Calculated properties

With PBEsol, we obtain for c-BN (-1% uniaxial strain along [111]) a volume per atom of 5.8 Å³/atom. As measured, unstrained BN (F-43m) has a volume of 5.91 Å³/atom (diffraction).

With r2SCAN+rVV10, we obtain for the K-Cd-Bi compound KCd2Bi2 [P4/nmm] a volume per atom of 32.0 Å³/atom.